{"formula": "SrSnO3", "sg": "No. 63", "xc": "DFT-HSE06", "lattice constant a [Å]": 3.181, "lattice constant b [Å]": 10.78, "lattice constant c [Å]": 7.686, "density [g/cm³]": 6.406, "mean distance to the nearest neighbour [Å]": 2.162, "measured": "SrSnO3 (perovskite, Pnma): density 6.434 g/cm³ (from unit-cell volume)"}
{"formula": "KAg11V4O16", "sg": "No. 61", "xc": "r2SCAN0", "lattice constant a [Å]": 10.459, "lattice constant b [Å]": 16.674, "lattice constant c [Å]": 10.671}
{"formula": "Ca4Bi4O8IBr3", "sg": "Cm", "case": "-1.5% biaxial strain in the (010) plane", "xc": "DFT-r2SCAN", "lattice constant a [Å]": 11.21, "lattice constant b [Å]": 11.30, "lattice constant c [Å]": 6.878, "density [g/cm³]": 6.201, "mean distance to the nearest neighbour [Å]": 2.477, "shortest distance from Ca to its first shell of neighbours [Å]": 2.313}
{"formula": "AlSb", "sg": "F-43m", "xc": "HSEsol", "lattice constant a [Å]": 6.131, "measured": "a = 6.13 Å (zincblende, 293 K)"}
{"formula": "Ba2Cu3O4Cl2", "sg": "No. 139", "xc": "PBE0", "lattice constant a [Å]": 5.507, "lattice constant c [Å]": 14.157, "measured": "a = 5.517, c = 13.808 Å (diffraction)"}
{"formula": "SbGaS2Te", "sg": "Cc", "case": "Se substituting for Te, 1 in 6", "xc": "DFT-PBEsol", "lattice constant a [Å]": 10.44, "lattice constant b [Å]": 9.061, "lattice constant c [Å]": 7.142, "mean distance from the doped site to its nearest neighbour [Å]": 2.379, "change in volume per atom [%]": 1.133}
{"formula": "antiperovskite Mn4N", "sg": "No. 221", "xc": "DFT-r2SCAN", "lattice constant a [Å]": 3.984, "density [g/cm³]": 6.140, "mean distance to the nearest neighbour [Å]": 2.157, "measured": "a = 3.857 Å (298 K), density 6.76 g/cm³ (X-ray)"}
{"formula": "GeBi2Te4", "sg": "No. 166", "case": "under uniaxial strain of -0.5% in the [0001] direction", "xc": "r2SCAN+rVV10", "lattice constant a [Å]": 4.338, "lattice constant c [Å]": 41.77, "density [g/cm³]": 7.328, "mean distance to the nearest neighbour [Å]": 3.027, "shortest distance from Bi to its first shell of neighbours [Å]": 3.049, "longest distance from Bi to its first shell of neighbours [Å]": 3.258, "measured": "unstrained GeBi2Te4 (hexagonal, R-3m): a = 4.324, c = 41.38 Å, density 7.54 g/cm³"}
{"formula": "K2HgSiTe4", "sg": "I-42m", "case": "Bi substituting for Hg, 1 in 4", "xc": "DFT-r2SCAN", "lattice constant a [Å]": 8.600, "lattice constant c [Å]": 7.367, "mean distance from the doped site to its 4 nearest neighbours [Å]": 3.043, "change in volume per atom [%]": 0.901}
{"formula": "Al2GeSe", "sg": "No. 122", "xc": "DFT-HSE06", "lattice constant a [Å]": 5.726, "lattice constant c [Å]": 11.59, "density [g/cm³]": 3.595, "mean distance to the nearest neighbour [Å]": 2.462, "shortest distance from Ge to its first shell of neighbours [Å]": 2.435, "longest distance from Ge to its first shell of neighbours [Å]": 2.435}
{"formula": "ordered InP0.5Sb0.5", "sg": "No. 156", "xc": "DFT-r2SCAN", "lattice constant a [Å]": 4.395, "lattice constant c [Å]": 21.75, "density [g/cm³]": 5.235, "mean distance to the nearest neighbour [Å]": 2.659}
{"formula": "Nb3W2Mo3", "sg": "No. 71", "case": "ε_biax = -2% in the (001) plane", "xc": "DFT-r2SCAN", "lattice constant a [Å]": 3.138, "lattice constant b [Å]": 4.425, "lattice constant c [Å]": 18.57, "density [g/cm³]": 12.03, "mean distance to the nearest neighbour [Å]": 2.713, "shortest distance from Nb to its first shell of neighbours [Å]": 2.712}
{"formula": "ScPb2TaO6", "sg": "No. 38", "xc": "DFT-r2SCAN", "lattice constant a [Å]": 8.105, "lattice constant b [Å]": 5.800, "lattice constant c [Å]": 5.880, "density [g/cm³]": 8.846, "mean distance to the nearest neighbour [Å]": 2.038}
{"formula": "YbCl2", "sg": "No. 61", "xc": "revTPSS", "lattice constant a [Å]": 6.626, "lattice constant b [Å]": 12.931, "lattice constant c [Å]": 6.906, "measured": "a = 6.7, b = 13.18, c = 6.96 Å (diffraction, on the paper's own axes)"}
{"formula": "CdSn2Se2Te", "sg": "No. 156", "case": "ε_biax = -3% in the (0001) plane", "xc": "DFT-r2SCAN", "lattice constant a [Å]": 4.159, "lattice constant c [Å]": 10.80, "density [g/cm³]": 6.520, "mean distance to the nearest neighbour [Å]": 2.916, "shortest distance from Sn to its first shell of neighbours [Å]": 2.915, "longest distance from Sn to its first shell of neighbours [Å]": 3.097}
{"formula": "hexagonal close-packed Os", "xc": "rVV10", "lattice constant a [Å]": 2.781, "lattice constant c [Å]": 4.392, "measured": "a = 2.735, c = 4.319 Å (hcp, 298 K)"}
{"formula": "TiNiCu4Al2", "sg": "Pmmm", "xc": "DFT-r2SCAN", "lattice constant a [Å]": 3.442, "lattice constant b [Å]": 5.338, "lattice constant c [Å]": 5.526}
{"formula": "LiHFeAsO5", "sg": "No. 2", "case": "magnesium dopant on a lithium site, on 1 of 4 sublattice sites", "xc": "DFT-r2SCAN", "remark": "not the ground state", "lattice constant a [Å]": 5.288, "lattice constant b [Å]": 5.556, "lattice constant c [Å]": 7.471, "mean distance from the doped site to its 6 nearest neighbours [Å]": 2.121, "change in volume per atom [%]": 1.583}
{"formula": "chalcostibite CuSbS2", "xc": "DFT-PBE", "lattice constant a [Å]": 6.139, "lattice constant b [Å]": 3.833, "lattice constant c [Å]": 14.500, "measured": "a = 6.016, b = 3.797, c = 14.499 Å (diffraction, on the paper's own axes)"}
{"formula": "Cu2CdSnTe4", "sg": "No. 121", "case": "ε_biax = +2.4% in the (110) plane", "xc": "DFT-r2SCAN", "lattice constant a [Å]": 6.276, "lattice constant c [Å]": 12.67, "density [g/cm³]": 5.784, "mean distance to the nearest neighbour [Å]": 2.667, "shortest distance from Te to its first shell of neighbours [Å]": 2.601, "longest distance from Te to its first shell of neighbours [Å]": 2.880, "measured": "unstrained Cu2CdSnTe4 (I-42m): a = 6.198, c = 12.256 Å (powder); unstrained Cu2CdSnTe4 (tetragonal, I-42m): density 6.1318 g/cm³ (calculated from lattice parameters, X-ray diffraction)"}
{"formula": "NaBaP3O9", "sg": "P212121", "xc": "DFT-r2SCAN", "lattice constant a [Å]": 5.773, "lattice constant b [Å]": 11.090, "lattice constant c [Å]": 12.320, "measured": "a = 5.785, b = 11.055, c = 12.278 Å (diffraction, on the paper's own axes)"}
{"formula": "WOCl4", "sg": "I4", "xc": "optB86b-vdW", "lattice constant a [Å]": 8.462, "lattice constant c [Å]": 3.896, "measured": "a = 8.48, c = 3.995 Å (crystal structure determination)"}
{"formula": "Hg2ZnTe3", "sg": "No. 139", "xc": "DFT-r2SCAN", "lattice constant a [Å]": 4.218, "lattice constant c [Å]": 18.09, "density [g/cm³]": 8.767, "mean distance to the nearest neighbour [Å]": 2.932}
{"formula": "SrRuAlO6", "sg": "No. 149", "xc": "DFT-PBEsol", "lattice constant a [Å]": 5.012, "lattice constant c [Å]": 5.335, "density [g/cm³]": 4.460, "mean distance to the nearest neighbour [Å]": 1.948, "shortest distance between two atoms [Å]": 1.877}
{"formula": "La3AlO6", "sg": "No. 36", "case": "phosphorus dopant on an oxygen site (site 3 of 4), on 1 of 24 sublattice sites", "xc": "DFT-HSE06", "lattice constant a [Å]": 9.491, "lattice constant b [Å]": 11.80, "lattice constant c [Å]": 5.690, "mean distance from the doped site to its nearest neighbour [Å]": 2.292, "change in volume per atom [%]": 2.945}
{"formula": "CsBiNb2O7", "sg": "No. 26", "xc": "DFT-r2SCAN", "lattice constant a [Å]": 11.54, "lattice constant b [Å]": 5.415, "lattice constant c [Å]": 5.494, "measured": "a = 11.38, b = 5.423, c = 5.495 Å (295 K, powder neutron diffraction, on the paper's own axes)"}
{"formula": "Y3Co2Ni", "sg": "No. 123", "xc": "DFT-r2SCAN", "lattice constant a [Å]": 3.389, "lattice constant c [Å]": 10.09, "density [g/cm³]": 6.349, "mean distance to the nearest neighbour [Å]": 2.917, "mean distance from Ni to its 8 nearest neighbours [Å]": 2.927}
{"formula": "klockmannite CuSe", "xc": "SCAN", "lattice constant a [Å]": 3.971, "lattice constant c [Å]": 17.312, "measured": "a = 3.94, c = 17.25 Å (klockmannite, approximately B18 type, subcell; superstructure a'=12a)"}
{"formula": "B2 VRu", "sg": "Pm-3m", "case": "Zr substituting for V, 1 in 16", "xc": "DFT-r2SCAN", "lattice constant a [Å]": 3.005, "mean distance from the doped site to its 8 nearest neighbours [Å]": 2.707, "change in volume per atom [%]": 1.933}
{"formula": "KV2O4(IO3)3", "sg": "No. 46", "xc": "rev-vdW-DF2", "lattice constant a [Å]": 13.845, "lattice constant b [Å]": 10.227, "lattice constant c [Å]": 7.923, "measured": "a = 14.136, b = 10.201, c = 8.064 Å (293 K, diffraction, on the paper's own axes)"}
{"formula": "Nb2Ir2GaBi", "sg": "No. 43", "case": "ruthenium dopant on an iridium site, on 1 of 8 sublattice sites", "xc": "DFT-r2SCAN", "lattice constant a [Å]": 8.739, "lattice constant b [Å]": 8.732, "lattice constant c [Å]": 12.28, "mean distance from the doped site to its 8 nearest neighbours [Å]": 2.650, "change in volume per atom [%]": -0.158}
{"formula": "ordered Rb0.5Li1.5S", "sg": "No. 12", "xc": "DFT-HSE06", "lattice constant a [Å]": 15.96, "lattice constant b [Å]": 4.145, "lattice constant c [Å]": 8.239, "density [g/cm³]": 2.286, "mean distance to the nearest neighbour [Å]": 2.508, "β of the conventional cell [°]": 114.7}